Calculated properties

LAK predicts that AlB2-type CrB2 has a calculated band gap of 0.00 eV. In the lab, it shows a band gap of 0 eV (a metal, no gap).
r²SCAN predicts that tetragonal V2W3Ru in I41/amd, no. 141 has a bulk elastic modulus of 281 GPa.
MACE-MPA-0 (machine-learned potential) gives tetragonal Nb3B2 in P4/mbm, no. 127 (-1.2% biaxial strain in the (001) plane) a strain energy of 6.358 meV/atom and an average of the two in-plane principal stresses (tension taken as positive) of -6.725 GPa.
r2SCAN+rVV10 predicts that tetragonal BaSc2P2 in I4/mmm, no. 139 has an average partial charge on barium by Bader partitioning of 1.31 e, an average partial charge on scandium by Bader partitioning of 1.42 e and an average partial charge on phosphorus by Bader partitioning of -2.07 e.
HSE06 gives orthorhombic Tm3GaO6 in Cmc21, no. 36 (remark: 4f levels left out) a calculated smallest direct band-gap energy Eg,dir of 5.44 eV and a calculated band-gap energy (incl. SOC) of 5.31 eV.
r²SCAN predicts that tetragonal Sc3SiC in P4/mbm, no. 127 has an average partial charge on scandium by Bader partitioning of 1.55 e, an average partial charge on silicon by Bader partitioning of -2.29 e and an average partial charge on carbon by Bader partitioning of -2.35 e.
r²SCAN gives monoclinic Ni2RhCu2 in C2/m, no. 12 a shortest Cu–Cu distance of 2.49 Å, a Ni–Cu nearest-neighbor distance of 2.52 Å and a Ni–Rh nearest-neighbor distance of 2.53 Å.
HSE06 predicts that Tm on the Ti site in cubic Tm2Ti2O7 in Fd-3m, no. 227 (remark: 4f levels left out) has a (3+/2+) CTL above the VBM of 0.19 eV, a (3+/2+) CTL below the CBM of 4.22 eV, a (2+/+) CTL above the VBM of 1.24 eV, a (2+/+) CTL below the CBM of 3.17 eV, a (+/-) CTL above the VBM of 1.30 eV and a (+/-) CTL below the CBM of 3.11 eV.
HSE06 gives tetragonal LiTl2AgS4 in I-4, no. 82 a calculated smallest direct band-gap energy Eg,dir of 1.28 eV, a calculated band-gap energy (incl. SOC) of 1.29 eV and a calculated smallest same-k valence-to-conduction gap with SOC of 1.29 eV.
r²SCAN gives cubic TiWCr4 in F-43m, no. 216 a σ_abs/V for a small spherical nanoparticle in water at λ = 400–700 nm of 7.8 μm²/μm³ and a σ_abs/V for a small spherical nanoparticle in water at λ = 700–1350 nm of 2.5 μm²/μm³.
r²SCAN predicts that hexagonal WRu3 in P-6m2, no. 187 has a density of states at the Fermi energy including spin-orbit interaction of 0.98 per eV per atom and an E_coh (SOC) of 6.40 eV/atom.
PBEsol+SOC gives trigonal BaSrAg2P2 in P-3m1, no. 164 a lowest optical-branch frequency at the BZ center (negative for an imaginary mode) of 77.38 cm-1.
r²SCAN predicts that CoInTaSe3 in P21/m has a magnetization M of 0.19 Bohr magnetons per atom.
r2SCAN+rVV10 and r2SCAN gives cubic NdPdBi in F-43m, no. 216 (remark: signs depend on the cell's orientation) a piezoelectric coefficient e14 of 0.28 C/m².
r²SCAN gives tetragonal CaYAlO4 in I4mm, no. 107 a bandgap pressure coefficient αP of -5.6 meV/GPa, a calculated band-gap deformation potential dE_g/d ln V of 1.01 eV, a calculated rate of change of the minimum vertical gap with the natural logarithm of volume of 0.16 eV and a B of 180 GPa.
r2SCAN+rVV10 shifted to the HSE06 gap gives monoclinic CsCrP2OS6 in C2, no. 5 a principal index of refraction at λ = 589 nm with vibration direction 29° from c of 2.24, an index of refraction along b at a wavelength of 589 nm of 2.37 and a RI at 589 nm (vibration direction 22° from a) of 2.74.